DFT results

La₆SbAs₃S₂ [C2/m] / r2SCAN+rVV10 / electric field gradient Vzz at Sb: 1.82 ×10²¹ V/m² / Sb-site field-gradient asymmetry parameter: 0.70 / abs(CQ) for Sb: 23.9 MHz / highest NQR transition frequency for Sb: 6.65 MHz / electric field gradient Vzz at S: 0.54 ×10²¹ V/m² / S-site field-gradient asymmetry parameter: 0.41
C₁₄H₁₄IN₃O₃S [P-1] / r2SCAN+rVV10 / CBM effective mass: 39.00 m0
Fm-3m NaCl(100) on Imma Zn2SnO4(001) [spinel (100)] / r2SCAN+rVV10 with HSE06 band edges / valence-band edge of NaCl above that of Zn₂SnO₄: -0.919 eV / conduction-band edge of NaCl above that of Zn₂SnO₄: 2.95 eV
Pb₃SnS₂Se₂ [Cmmm] / DFT-r2SCAN / V/N: 27.6 Å^3/atom
Mg₂Cd₂TeSe₃ [C2] / DD-r2SCANH with spin-orbit coupling / excess of the smallest direct bandgap over the fundamental bandgap at the DD-r2SCANH level: 0.00 eV
kutnahorite (CaMn(CO₃)₂) / r2SCAN+U / formation energy from the elements: -2.19 eV atom⁻¹
KHI₂ [R-3m] / AM05 / lowest optical phonon frequency at Γ (imaginary shown as negative): 35.21 1/cm
Rb₂MgV₃F₁₂ [C2/m] / r2SCAN+U / rubidium 4p occupation number per atom: 6.0 / occupied Rb 4p band centre relative to EF: -12.15 eV / vanadium 3d occupation number per atom: 3.1 / occupied V 3d band centre relative to EF: -2.92 eV / fluorine 2p occupation number per atom: 5.7 / occupied F 2p band centre relative to EF: -6.44 eV
interface between Pt₂Si and Si(111), with interfacial S / r2SCAN with HSE06 band edges (remark: this method failed its lab check) / n-type Schottky barrier: 0.55 eV / p-type Schottky barrier: 0.57 eV
Y₂Sc₄Ge₃O₂ [I4/mmm] / DFT-r2SCAN / electric field gradient Vzz at Y: -4.28 ×10²¹ V/m² / Y-site field-gradient asymmetry parameter: 0.00 / electric field gradient Vzz at Sc: -3.09 ×10²¹ V/m² / Sc-site field-gradient asymmetry parameter: 0.30 / abs(CQ) for Sc: 16.5 MHz / highest NQR transition frequency for Sc: 3.50 MHz
Mg₂ScCr₃S₈(01-12) [R-3m], outermost layer half a layer of Mg, subsurface S, from the bulk band edges / DFT-HSE06 / surface ionisation energy: 6.52 eV
CaZn₂Al₂Ge₂ [P-3m1] / DFT-r2SCAN / electrical resistivity due to phonon scattering at 300 K along the least resistive direction: 24.96 μΩ cm
Ti2Co3Al [R-3m] / DFT-PBEsol / formation energy from the elements: -0.43 eV atom⁻¹
SrIrZn2 [Cmcm] / DFT-r2SCAN / abs(CQ) for Zn: 20.4 MHz / highest NQR transition frequency for Zn: 6.09 MHz
filled skutterudite YFe₄P₁₂ / DFT-r2SCAN / bulk modulus B0: 166 GPa [measured: bulk modulus 144 GPa (synchrotron powder XRD in diamond anvil cell to 10 GPa)]
Ca₂B₆O₁₁ [P2₁/c], self-trapped hole (STH) / DFT-r2SCAN / self-trapping energy: 0.97 eV / level position above the VBM: 2.36 eV / lattice distortion energy: 1.39 eV / hopping barrier: 0.97 eV